Calculated properties

- CLi in Immm, no. 71, pressure: 2 GPa: r2SCAN calculated E_gap 3.64 eV
- CsTe₂V in C2/c, no. 15: HSE06 calculated E_gap 0.63 eV
- AgCs₂F₆Y in Fm3̄m, no. 225, under biaxial strain of +4.5% in the (110) plane: HSE06@PBE calculated E_gap 5.27 eV
- LiLuTe2 in P-3m1: HSE06 calculated E_gap 1.63 eV
- Au₂CsRb in R3̄m, no. 166: PBE calculated E_gap 2.26 eV
- rocksalt lead selenide, +3.6% axial strain in the [001] direction: GW (G₀W₀@PBEsol) calculated E_gap 0.65 eV; vs experiment: unstrained PbSe (cubic, Fm-3m): band gap 0.27 eV (300 K)
- LaPt3B in P4mm: r2SCAN calculated E_gap 0.00 eV
- delta-AlHO₂ in Pmn2₁, no. 31, ε_biax = +3% in the (001) plane, all other strains zero: HSE06 calculated E_gap 7.18 eV
- antiperovskite HNa₃Te: HSE06 calculated E_gap 3.59 eV
- alane in R3̄c, no. 167, under biaxial strain of +1.5% in the (0001) plane: mBJ calculated E_gap 4.06 eV; vs experiment: unstrained AlH3 (R-3c): optical gap 3.72 eV (powder, UV-vis diffuse reflectance absorption edge)
- alpha-beryllium sulfate: GW (G₀W₀@r2SCAN) calculated E_gap 11.08 eV
- CaNiBN in P4/nmm, on the lattice of LaNiBN: PBE (remark: doubtful: the gap is so narrow that the bands may be crossed or inverted) calculated E_gap 0.14 eV
- Be₂Ta₃ in P4/mbm, no. 127: r2SCAN calculated E_gap 0.00 eV; vs experiment: band gap 0 eV (tetragonal, a metal, no gap)
- cubic calcium metagermanate perovskite: r2SCAN+rVV10 calculated E_gap 1.80 eV
- thorium nitride bromide in P4/nmm, no. 129, start: r²SCAN: GW (G₀W₀@r2SCAN) calculated E_gap 4.25 eV
- GePtZr in F4̄3m, no. 216, pressure: 6 GPa: HSE06@PBE calculated E_gap 1.52 eV
- Po₂Ru in Pbcn, no. 60: HSE06 calculated E_gap 0.47 eV
- epsilon-FeSi in P213, +1.6% uniaxial strain along [111], other dimensions held: GW (G₀W₀@PBEsol) (remark: doubtful: the gap is so narrow that the bands may be crossed or inverted) calculated E_gap 0.13 eV; vs experiment: unstrained FeSi (cubic, P213): band gap 0.06 eV (single crystal, electrical resistivity)
- Mo₂TaTi in Fm3̄m, no. 225: PBEsol calculated E_gap 0.00 eV
- TiNbO4 in I-4m2, (100) surface, 7.8 Å film: LDA calculated E_gap 0.00 eV
- CsMgO₄V in F4̄3m, no. 216: r2SCAN calculated E_gap 4.17 eV
- P₂S₆Sn in Pnn2, no. 34: r2SCAN+rVV10 calculated E_gap 1.06 eV; vs experiment: P2S6Sn (layered rhombohedral R3): band gap 2.3 eV (single crystal, UV-Vis-NIR transmission)
- Au₅Sn in F4̄3m, no. 216: PBEsol calculated E_gap 0.00 eV; vs experiment: Au5Sn (R32): band gap 0 eV (a metal, no gap)
- defect chalcopyrite zinc aluminum selenide: PBEsol calculated E_gap 2.19 eV; vs experiment: band gap 3.52 eV (13 K, optical energy gap)